{"compound": "ZrAu4", "space_group": "I4/m", "method": "r2SCAN meta-GGA", "remark": "metallic, and in good metals electrons carry most of the heat", "ratio of bulk to shear moduli (K/G)": 4.42, "vl [km s⁻¹]": 3.55, "transverse speed of sound [km s⁻¹]": 1.48, "mean acoustic wave velocity [km s⁻¹]": 1.67, "Debye temp. [K]": 190, "theoretical minimum κL [W/m·K]": 0.53}
{"compound": "Sr2(CN2)F2", "space_group": "P-3m1", "method": "r2SCAN meta-GGA", "ratio of bulk to shear moduli (K/G)": 4.87, "vl [km s⁻¹]": 4.89, "transverse speed of sound [km s⁻¹]": 1.96, "mean acoustic wave velocity [km s⁻¹]": 2.22, "Debye temp. [K]": 258, "theoretical minimum κL [W/m·K]": 0.75}
{"compound": "YTaO4", "space_group": "P21/c", "method": "r2SCAN meta-GGA", "ratio of bulk to shear moduli (K/G)": 2.07, "vl [km s⁻¹]": 6.70, "transverse speed of sound [km s⁻¹]": 3.63, "mean acoustic wave velocity [km s⁻¹]": 4.05, "Debye temp. [K]": 512, "theoretical minimum κL [W/m·K]": 1.4, "measured": "YTaO4 (C2/c): mean speed of sound = 2.948 km/s (polycrystal, ultrasonic pulse echo)"}
{"compound": "Ca2YBiO6", "space_group": "R3", "method": "r2SCAN meta-GGA", "ratio of bulk to shear moduli (K/G)": 2.06, "vl [km s⁻¹]": 6.19, "transverse speed of sound [km s⁻¹]": 3.36, "mean acoustic wave velocity [km s⁻¹]": 3.75, "Debye temp. [K]": 461, "theoretical minimum κL [W/m·K]": 1.2}
{"compound": "Y6Zn5Al", "space_group": "Cmmm", "method": "r2SCAN meta-GGA", "remark": "metallic, and in good metals electrons carry most of the heat", "ratio of bulk to shear moduli (K/G)": 1.64, "vl [km s⁻¹]": 4.69, "transverse speed of sound [km s⁻¹]": 2.72, "mean acoustic wave velocity [km s⁻¹]": 3.02, "Debye temp. [K]": 317, "theoretical minimum κL [W/m·K]": 0.70}
{"compound": "CdZn4O5", "space_group": "I-4m2", "method": "r2SCAN meta-GGA", "ratio of bulk to shear moduli (K/G)": 4.31, "vl [km s⁻¹]": 5.53, "transverse speed of sound [km s⁻¹]": 2.33, "mean acoustic wave velocity [km s⁻¹]": 2.64, "Debye temp. [K]": 337, "theoretical minimum κL [W/m·K]": 1.0}
{"compound": "Cd(C2H6OS)2(SCN)2", "space_group": "P-1", "method": "r2SCAN+rVV10", "ratio of bulk to shear moduli (K/G)": 2.25, "vl [km s⁻¹]": 3.50, "transverse speed of sound [km s⁻¹]": 1.85, "mean acoustic wave velocity [km s⁻¹]": 2.07, "Debye temp. [K]": 270, "theoretical minimum κL [W/m·K]": 0.77}
{"compound": "SrRh2Ga", "space_group": "R-3m", "method": "r2SCAN meta-GGA", "remark": "metallic, and in good metals electrons carry most of the heat", "ratio of bulk to shear moduli (K/G)": 2.61, "vl [km s⁻¹]": 4.52, "transverse speed of sound [km s⁻¹]": 2.28, "mean acoustic wave velocity [km s⁻¹]": 2.55, "Debye temp. [K]": 288, "theoretical minimum κL [W/m·K]": 0.73}
{"compound": "Zr2PdGe2", "space_group": "C2/m", "method": "r2SCAN meta-GGA", "remark": "metallic, and in good metals electrons carry most of the heat", "ratio of bulk to shear moduli (K/G)": 2.24, "vl [km s⁻¹]": 5.44, "transverse speed of sound [km s⁻¹]": 2.88, "mean acoustic wave velocity [km s⁻¹]": 3.22, "Debye temp. [K]": 365, "theoretical minimum κL [W/m·K]": 0.91}
{"compound": "La2IrS", "space_group": "R-3m", "method": "r2SCAN+rVV10", "remark": "metallic, and in good metals electrons carry most of the heat", "ratio of bulk to shear moduli (K/G)": 2.26, "vl [km s⁻¹]": 4.03, "transverse speed of sound [km s⁻¹]": 2.13, "mean acoustic wave velocity [km s⁻¹]": 2.38, "Debye temp. [K]": 239, "theoretical minimum κL [W/m·K]": 0.52}
{"compound": "Al3RhS6", "space_group": "R-3", "method": "r2SCAN meta-GGA", "ratio of bulk to shear moduli (K/G)": 1.61, "vl [km s⁻¹]": 6.70, "transverse speed of sound [km s⁻¹]": 3.91, "mean acoustic wave velocity [km s⁻¹]": 4.34, "Debye temp. [K]": 497, "theoretical minimum κL [W/m·K]": 1.2}
{"compound": "YNbGe", "space_group": "P4/nmm", "method": "r2SCAN meta-GGA", "remark": "metallic, and in good metals electrons carry most of the heat", "ratio of bulk to shear moduli (K/G)": 1.90, "vl [km s⁻¹]": 5.23, "transverse speed of sound [km s⁻¹]": 2.91, "mean acoustic wave velocity [km s⁻¹]": 3.24, "Debye temp. [K]": 348, "theoretical minimum κL [W/m·K]": 0.80}
{"compound": "FePtGaO6", "space_group": "P-31c", "method": "r2SCAN+U", "ratio of bulk to shear moduli (K/G)": 2.22, "vl [km s⁻¹]": 6.31, "transverse speed of sound [km s⁻¹]": 3.35, "mean acoustic wave velocity [km s⁻¹]": 3.74, "Debye temp. [K]": 511, "theoretical minimum κL [W/m·K]": 1.5}
{"compound": "HfFe6Al6", "space_group": "Immm", "method": "r2SCAN meta-GGA", "remark": "metallic, and in good metals electrons carry most of the heat", "ratio of bulk to shear moduli (K/G)": 1.35, "vl [km s⁻¹]": 6.44, "transverse speed of sound [km s⁻¹]": 3.93, "mean acoustic wave velocity [km s⁻¹]": 4.34, "Debye temp. [K]": 542, "theoretical minimum κL [W/m·K]": 1.4}
{"compound": "LaMgB3O7", "space_group": "Cmme", "method": "r2SCAN meta-GGA", "ratio of bulk to shear moduli (K/G)": 1.59, "vl [km s⁻¹]": 8.84, "transverse speed of sound [km s⁻¹]": 5.17, "mean acoustic wave velocity [km s⁻¹]": 5.73, "Debye temp. [K]": 816, "theoretical minimum κL [W/m·K]": 2.4}
{"compound": "Ta3Mo(PO4)6", "space_group": "R3", "method": "r2SCAN+U", "ratio of bulk to shear moduli (K/G)": 1.48, "vl [km s⁻¹]": 5.38, "transverse speed of sound [km s⁻¹]": 3.21, "mean acoustic wave velocity [km s⁻¹]": 3.55, "Debye temp. [K]": 436, "theoretical minimum κL [W/m·K]": 1.1}
{"compound": "CdSnAs2", "space_group": "P-4m2", "method": "r2SCAN+rVV10", "ratio of bulk to shear moduli (K/G)": 2.32, "vl [km s⁻¹]": 4.01, "transverse speed of sound [km s⁻¹]": 2.10, "mean acoustic wave velocity [km s⁻¹]": 2.35, "Debye temp. [K]": 230, "theoretical minimum κL [W/m·K]": 0.50, "measured": "CdSnAs2 (I-42d): transverse speed of sound = 2.06 km/s, Debye temperature = 223 K (from elastic constants)"}
{"compound": "YBO3", "space_group": "Cmcm", "method": "r2SCAN meta-GGA", "ratio of bulk to shear moduli (K/G)": 1.72, "vl [km s⁻¹]": 8.32, "transverse speed of sound [km s⁻¹]": 4.76, "mean acoustic wave velocity [km s⁻¹]": 5.29, "Debye temp. [K]": 710, "theoretical minimum κL [W/m·K]": 2.0}
{"compound": "Th6Mn23-type Y6Fe23", "method": "r2SCAN meta-GGA", "remark": "metallic, and in good metals electrons carry most of the heat", "ratio of bulk to shear moduli (K/G)": 1.78, "vl [km s⁻¹]": 5.48, "transverse speed of sound [km s⁻¹]": 3.11, "mean acoustic wave velocity [km s⁻¹]": 3.45, "Debye temp. [K]": 414, "theoretical minimum κL [W/m·K]": 1.1}
{"compound": "MnCrSb2O8", "space_group": "Cmmm", "method": "r2SCAN+U", "ratio of bulk to shear moduli (K/G)": 2.07, "vl [km s⁻¹]": 7.37, "transverse speed of sound [km s⁻¹]": 4.00, "mean acoustic wave velocity [km s⁻¹]": 4.46, "Debye temp. [K]": 596, "theoretical minimum κL [W/m·K]": 1.7}
{"compound": "Zr3TiBi2", "space_group": "Immm", "method": "r2SCAN meta-GGA", "remark": "metallic, and in good metals electrons carry most of the heat", "ratio of bulk to shear moduli (K/G)": 3.71, "vl [km s⁻¹]": 3.96, "transverse speed of sound [km s⁻¹]": 1.76, "mean acoustic wave velocity [km s⁻¹]": 1.99, "Debye temp. [K]": 209, "theoretical minimum κL [W/m·K]": 0.52}
{"compound": "LaFeIn5", "space_group": "P4/mmm", "method": "r2SCAN meta-GGA", "remark": "metallic, and in good metals electrons carry most of the heat", "ratio of bulk to shear moduli (K/G)": 1.65, "vl [km s⁻¹]": 3.80, "transverse speed of sound [km s⁻¹]": 2.20, "mean acoustic wave velocity [km s⁻¹]": 2.44, "Debye temp. [K]": 251, "theoretical minimum κL [W/m·K]": 0.54}
{"compound": "Ni2PtGe", "space_group": "P4/mmm", "method": "r2SCAN meta-GGA", "remark": "metallic, and in good metals electrons carry most of the heat", "ratio of bulk to shear moduli (K/G)": 2.54, "vl [km s⁻¹]": 5.11, "transverse speed of sound [km s⁻¹]": 2.60, "mean acoustic wave velocity [km s⁻¹]": 2.91, "Debye temp. [K]": 374, "theoretical minimum κL [W/m·K]": 1.1}
{"compound": "K2Si4O9", "space_group": "P-1", "method": "r2SCAN meta-GGA", "ratio of bulk to shear moduli (K/G)": 1.30, "vl [km s⁻¹]": 4.57, "transverse speed of sound [km s⁻¹]": 2.81, "mean acoustic wave velocity [km s⁻¹]": 3.11, "Debye temp. [K]": 369, "theoretical minimum κL [W/m·K]": 0.90}